DFT results

non-crystalline C38H33Si29 (density 2.379 g/cm³) by r2SCAN+rVV10 (remark: a learned potential made the glass; this method failed its lab check; its conductivities tend to be low) => Allen-Feldman thermal conductivity (100 K) 0.414 W/(m K), Allen-Feldman thermal conductivity (150 K) 0.643 W/(m K), Allen-Feldman thermal conductivity (200 K) 0.809 W/(m K), Allen-Feldman thermal conductivity (250 K) 0.929 W/(m K), Allen-Feldman thermal conductivity (400 K) 1.13 W/(m K), Allen-Feldman thermal conductivity (500 K) 1.20 W/(m K)
Mg2Pt3Si (R-3m, No. 166) by DFT (r2SCAN) => elastic constant (C11) 294 GPa, elastic constant (C12) 103 GPa, elastic constant (C13) 96.9 GPa, elastic constant (C33) 317 GPa, elastic constant (C44) 47.9 GPa, elastic constant (C14) 10.2 GPa
La2TeO6 (P212121, No. 19) by hybrid DFT (HSE06) => theoretical least direct gap 5.10 eV, theoretical band gap with spin-orbit coupling 5.01 eV, theoretical least direct gap with spin-orbit coupling 5.09 eV [observed: band gap = 4.3 eV (powder, diffuse reflectance)]
MgBe3GeN4 (P3m1, No. 156) by DFT (r2SCAN) => static permittivity 12
CrWB8 (Pmn21), at 12 GPa by hybrid DFT (HSE06) => density of states within about 0.4 eV of the Fermi level 0.069 states/eV per atom
2H-AlN, V_Al–C_N complex by hybrid DFT (HSE06) (remark: C_N–v_Al(-4) may not be converged; C_N–v_Al can rearrange into a lower defect) => transition level above valence band (-3/-4) 4.71 eV, transition level below conduction band (-3/-4) 0.89 eV
Ti2MoPd (Fm-3m, No. 225) by SCAN => theoretical band gap 0.0 eV
PtGeS(100) slab (Pca21, No. 29), thickness t = 5.9 Å by MVS => surface electron affinity 4.4 eV
U4Ru7B6 (Im-3m, No. 229) by DFT (r2SCAN) => density 12.50 g/cm³, energy above competing phases 213 meV/atom, cohesive energy 6.37 eV/atom, states at Fermi level 0.50 per eV per atom
CrTaSe5 (P21/m) by hybrid DFT (HSE06) => theoretical band gap 0.0 eV
NiAs2O4 (P42/mbc, No. 135) by r2SCAN+U => vibrational free energy (50 K) 65 meV/atom, vibrational free energy (100 K) 63 meV/atom, vibrational free energy (200 K) 53 meV/atom, vibrational free energy (298 K) 35 meV/atom, vibrational free energy (600 K) -55 meV/atom, vibrational free energy (1000 K) -230 meV/atom
MoP2O7 (C2/c, No. 15) by r2SCAN+U shifted to the HSE06 gap => theoretical onset above band gap 0.14 eV, onset of direct absorption at 10 per μm 3.66 eV, direct absorption at 589 nm 3.5 per μm, efficiency of an ideal solar cell 0.5 μm thick by direct absorption 17.8 %
Sc2CuAl3 (R-3m) by DFT (r2SCAN) => volume 17 Å³ per atom
BiNiTaO6 (P42nm, No. 102) by r2SCAN+U => energy of formation -1.9 eV per atom
K2PBr5 (I4mm, No. 107) by SevenNet-l3i5 (machine-learned potential) => lowest optical phonon at the zone centre (negative if imaginary) 12.19 cm⁻¹
La3Pd7Cu2 (R-3m, No. 166) by DFT (r2SCAN) => states at the Fermi level 0.51 per eV per atom